DFT results

Crystal & Space group & System & measured & Theory & Remark & Result \\
\hline
half-Heusler TiPtSn & - & - & a = 6.16 Å (diffraction) & PBE & - & length of lattice vector a 6.228 Å \\
C9H13ClN2O2 & P-1 & - & - & r²SCAN+rVV10 & - & nearest-neighbour bond length d(H–O) 0.98 Å; nearest-neighbour bond length d(H–N) 1.01 Å; nearest-neighbour bond length d(C–H) 1.08 Å; nearest-neighbour bond length d(C–N) 1.33 Å; NN C–C separation 1.37 Å; nearest-neighbour bond length d(H–Cl) 2.11 Å \\
SrLaInO4 & Pca2_1, no. 29 & - & - & r²SCAN & - & 44 component of the elastic stiffness tensor in Voigt notation 47.6 GPa; 55 component of the elastic stiffness tensor in Voigt notation 59.3 GPa; 66 component of the elastic stiffness tensor in Voigt notation 57.2 GPa \\
CuPt-ordered In0.5Ga0.5P & - & point defect V_{Ga} & - & r²SCAN with HSE06 band edges & - & zero-phonon line for hole capture in charge state -3 0.80 eV; reorganisation energy λ for hole capture by a centre of charge -3 0.11 eV; luminescence peak if a centre of charge -3 captures a hole radiatively 0.69 eV; PL FWHM (300 K, hole capture, initial charge -3) 0.18 eV \\
HfGe–InAlAs2 (110) interface & - & - & - & r²SCAN & - & interfacial energy 0.96 J m⁻² \\
zircon-type hafnium(IV) silicate & - & P_{Si}-La_{Hf} associate & - & HSE06 & La_Hf–P_Si(-4) has rearranged away from the named sites; some electrons of La_Hf–P_Si(-4) may be the host's own; La_Hf–P_Si(-4) may not be converged; some electrons of P_Si(-5) may be the host's own; P_Si(-5) may not be converged & Eb (Fermi energy at the conduction band edge, positive = bound) -1.21 eV \\
MoIr5 & Amm2, no. 38 & - & - & PBEsol+DMFT & - & maximum long-time d-shell magnetic moment in the paramagnetic phase 0.060 Bohr magnetons; largest instantaneous d-shell moment m_inst 1.756 Bohr magnetons; mass enhancement factor 1.010 \\
HfNbRuZn & I4/mmm, no. 139 & - & - & OFR2 & - & near-Fermi-level density of states (DOS, window half-width ≈ 0.4 eV) 0.766 states/eV per atom; energy of mixing ΔE_mix (reference states: Hf2RuZn and Nb2RuZn, both in space group P4/mmm) 49.04 meV atom⁻¹ \\
YIrP & P-62m, no. 189 & - & - & PET-OMat-S (machine-learned potential) & - & minimum optical phonon frequency ω_min at the Γ point (imaginary modes negative) 63.74 cm-1 \\
Zr2TiInC & P4/mmm & - & - & r²SCAN & - & mean Ti spin moment together with the spin it induces in its surroundings 0.97 Bohr magnetons \\
C2H4O6P2Sn2(001) & P2_1/c, no. 14 & Sn termination above O, HO, H, P, C, O and Sn, from the bulk band edges & - & HSE06 & - & CBM depth below vacuum 0.30 eV \\
La2Ag3Zn2 & Cmcm, no. 63 & - & - & r²SCAN & - & volume-normalised absorption cross-section of a small spherical particle in water over 400–700 nm 25 μm²/μm³; volume-normalised absorption cross-section of a small spherical particle in water over 700–1350 nm 4.7 μm²/μm³ \\
Sr2Cu3AuAl4 & P-4m2, no. 115 & - & - & r²SCAN & - & interband ε2 at 0.5 eV 90; interband ε2 at 0.75 eV 44; interband ε2 at 1 eV 26; interband ε2 at 1.25 eV 23; interband ε2 at 1.5 eV 18; interband ε2 at 2 eV 12 \\
C23H14Br2O & P-1, no. 2 & - & - & r²SCAN+rVV10 & - & energy above hull (E_hull) 199 meV atom⁻¹; crystal binding energy relative to isolated atoms 5.39 eV/atom; crystal density 1.77 g/cm^3 \\
rhombohedral lanthanum oxide fluoride & - & - & - & r²SCAN & - & phonon contribution to the Helmholtz free energy (T = 50 K) 47 meV atom⁻¹; phonon contribution to the Helmholtz free energy (T = 100 K) 45 meV atom⁻¹; phonon contribution to the Helmholtz free energy (T = 200 K) 33 meV atom⁻¹; phonon contribution to the Helmholtz free energy (T = 298 K) 11 meV atom⁻¹; phonon contribution to the Helmholtz free energy (T = 600 K) -94 meV atom⁻¹; phonon contribution to the Helmholtz free energy (T = 1000 K) -292 meV atom⁻¹ \\
Zr4RuRh & P4/mmm, no. 123 & - & - & r²SCAN & - & nearest-neighbour bond length d(Zr–Ru) 2.83 Å; nearest-neighbour bond length d(Zr–Rh) 2.84 Å \\
Li2Rh3Si5(100) & Ibam, no. 72 & - & - & r²SCAN & - & surface energy γ 1.28 J m⁻² \\
SrIn3 & P6_3/mmc, no. 194 & - & - & r²SCAN & elastically unstable & 11 component of the elastic stiffness tensor in Voigt notation 25.0 GPa; 12 component of the elastic stiffness tensor in Voigt notation 36.4 GPa; 13 component of the elastic stiffness tensor in Voigt notation 32.3 GPa; 33 component of the elastic stiffness tensor in Voigt notation 61.4 GPa; 44 component of the elastic stiffness tensor in Voigt notation 15.0 GPa \\
ScHf2Co & Cmcm & - & - & r²SCAN & - & unsigned quadrupole coupling constant (QCC) of Hf 941 MHz; highest-frequency Hf NQR line 195 MHz; electric field gradient Vzz at Co -3.15 ×10²¹ V/m²; quadrupole asymmetry parameter for cobalt 0.67; unsigned quadrupole coupling constant (QCC) of Co 32.0 MHz; highest-frequency Co NQR line 6.53 MHz \\
Y2Pt4CuSb3 & P-4m2 & - & - & r²SCAN & - & volume per atom 20.7 Å^3/atom \\
BaB2Se6 & Cmce & P on Se's site, site 16g at 0.21 0.19 0.59 & - & r²SCAN with HSE06 band edges & - & (+1/0) charge transition level above the VBM 0.74 eV; (+1/0) charge transition level below the CBM 1.97 eV; (0/-1) charge transition level above the VBM 1.15 eV; (0/-1) charge transition level below the CBM 1.57 eV \\
niobium(IV) sulfide & - & point defect P_{S} in a sheet, 1/24 substitution & - & r²SCAN & - & length of lattice vector a 3.412 Å; separation of the outermost nuclei along the surface normal 3.156 Å; average distance from the dopant site to its 3 nearest neighbors 2.462 Å; change in the in-plane area per atom 1.045 % \\
ScNi5(11-20) & P6/mmm, no. 191 & - & - & r²SCAN & - & WF 4.37 eV \\
VCr2C2 & Cmcm, no. 63 & - & - & PBEsol & - & magnetic moment 0.00 Bohr magnetons per atom \\
Ba2ZnN2 & I4/mmm, no. 139 & - & - & r²SCAN+SOC & The undoped crystal's own electrons and holes change the coefficient by 10 μV/K or more up to 10¹⁸ per cm³ at 600 K and up to 10¹⁹ at 900 K, and the second set's often at heavier doping and lower temperature too. Those values, of which some even have their sign reversed, hang on the gap, and on giving electrons and holes the same relaxation time. r2SCAN usually makes a gap too narrow. HSE06 gives these bands a gap of 1.21 eV & undoped Seebeck coefficient α at 600 K (scattering rate ∝ DOS) -330 uV/K; undoped Seebeck coefficient α at 900 K (scattering rate ∝ DOS) -336 uV/K \\
Mg2Co3Ge & R-3m & - & - & r²SCAN & - & maximum spin moment within an atomic sphere 1.64 Bohr magnetons \\
LaSi3N5 & P2_12_12_1, no. 19 & hole transport & - & r²SCAN+SOC & - & Seebeck coefficient S at room temperature and doping concentration 1e+18 cm⁻³ 641 uV/K; Seebeck coefficient S at room temperature and doping concentration 1e+19 cm⁻³ 444 uV/K; Seebeck coefficient S at room temperature and doping concentration 1e+20 cm⁻³ 260 uV/K; Seebeck coefficient S at room temperature and doping concentration 1e+21 cm⁻³ 120 uV/K \\
Mg2RuH4 & Cmcm & at 300 K & - & r²SCAN & - & phonon thermal conductivity along the a axis 5.7 W/(m K); κL along b 7.1 W/(m K); κph ∥ c 8.7 W/(m K) \\
Ta3Nb4 & I4/mmm, no. 139 & (001) plane strained biaxially by -1.6% & - & r²SCAN & without LO-TO splitting & top zone-centre optical mode 205 cm-1 \\
KCeCl3 & Pnma, no. 62 & - & - & r²SCAN+U & - & volume per atom 30.2 Å^3/atom \\
CdSi0.267Sn0.733P2 & I-42d, no. 122 & configurationally random alloy & - & HSE06 & - & bandgap calculated with spin–orbit coupling (SOC) 1.54 eV \\
Sr2Rh2ZnGa & Ibam & - & - & r²SCAN & - & color coordinate L* 81; a* coordinate in CIELAB color space 2; CIELAB b* 0.00; chroma in the CIE L*a*b* colour space 2 \\